| Formula | Space group | Case | measured | Theory | Computed direct band gap [eV] |
|---|---|---|---|---|---|
| BiSbTe3 | P21/m | sheet, 2 layers | - | PBE+D3(BJ) | 0.497 |
| tetragonal AgCd2CCl | #123 | shear strain of +1.5% between the [100] and [001] directions | - | B3LYP | 2.030 |
| rhombohedral PdMgF6 | #148 | - | - | GGA-PBEsol | 1.887 |
| monoclinic Sn2GeSi3N8 | #6 | uniaxial [001] strain of -1.2% | - | HSE06@PBE | 3.161 |
| Mg4TiSnO8 | F-43m | +1.5% shear strain between [110] and [001] | - | HSE | 4.730 |
| CdCl2 | R-3m | - | band gap 6.4 eV (single crystal, near-normal-incidence reflectance) | PBE+D3(BJ) | 3.623 |
| zinc-blende BeS | - | uniaxial [111] strain of -3% | - | GW (G0W0 from PBE) | 6.963 |
| hexagonal LiO | - | (11-20)-plane biaxial strain: +3% | unstrained LiO (P63/mmc): optical gap 3.0 eV (powder, 295 K, UV/Vis diffuse reflectance) | HSE06@PBE | 4.248 |
| Al2ScN3 | P3m1 | +1.5% uniaxial strain along [1-100] | - | HSE03 | 4.089 |
| ScInN2 | P3m1 | - | - | PBE0 | 3.203 |
| tetragonal GaPO4 | #82 | cell parameters taken from AlPO4 | unstrained GaPO4 (P3121): band gap 7.1 eV | GGA-PBEsol | 4.940 |
| tetragonal LiCuIn2S4 | #82 | cell parameters taken from LiCuIn2Se4 | - | GGA-PBE | 0.326 |
| BN | F-43m | at 6 GPa | BN (hexagonal (h-BN), P63/mmc): smallest direct gap 6.45 eV (film, doped, 300 K, photocurrent excitation spectroscopy) | GW (G0W0 from PBE) | 11.13 |
| trigonal ScAlN2 | #156 | - | - | GGA-PBEsol | 3.264 |
| B3 AlP | - | - | smallest direct gap 3.62 eV | PBE0 | 4.933 |
| hexagonal BAs | #187 | - | BAs (zinc blende, F-43m): smallest direct gap 4.12 eV (300 K, spectroscopic ellipsometry) | HSE | 1.092 |
| SnSb2Te4 | - | 2D form | - | GGA-PBE | 0.843 |
| antifluorite K2Se | Fm-3m | - | - | GW (G0W0 from PBE) | 3.945 |
| 2H delafossite YCuO2 | - | - | - | HSE | 3.733 |
| monoclinic Y2ScAlN4 | #10 | pressurized to 6 GPa | - | TPSS | 0.225 |
| trigonal BeZnS2 | #156 | ε_biax = +3% in the (0001) plane, all other strains zero | - | HSE06@PBE | 4.316 |
| antifluorite Li2Te | Fm-3m | - | - | PBEsol+SOC | 2.859 |
| InGa3N4 | Amm2 | -0.5% biaxial strain in the (010) plane | In0.25Ga0.75N (alloy, wurtzite, P63mc): band gap 2.71 eV (film, spectroscopic ellipsometry) | GLLB-SC | 1.501 |
| tetragonal SnSiO4 | #82 | - | - | LDA | 3.446 |
| AlSb | - | pressurized to 4 GPa | AlSb (F-43m) at ambient pressure: smallest direct gap 2.22 eV (300 K, optical) | GW (G0W0 from PBE) | 2.853 |
| Li2O | Fm-3m | at 2.5 GPa | - | GW (G0W0 from PBE) | 8.155 |
| rock-salt RbI | - | - | band gap 6.1 eV (rocksalt) | GW (G0W0 from LDA) | 5.982 |
| 4H-ZnS | P63mc | started as P63mc | band gap 3.85 eV (4H) | HSE03 | 3.285 |
| trigonal HgMg2S3 | #156 | - | - | HSE06@PBE | 2.096 |
| alpha-quartz SiO2 | - | (0001)-plane biaxial strain: +2.4% | unstrained SiO2 (P42/mnm): optical gap 8.75 eV (single crystal, 290 K, optical absorption threshold) | GGA-PBE | 6.379 |
| Ge | - | pressurized to 6 GPa | - | GGA-PBEsol | 0.614 |
| rock-salt SrSe | Fm-3m | +1.5% uniaxial strain along [001] | unstrained SrSe (NaCl type, Fm-3m): smallest direct gap 4.47 eV (single crystal, 2 K, direct gap at X point) | GW (G0W0 from PBEsol) | 4.066 |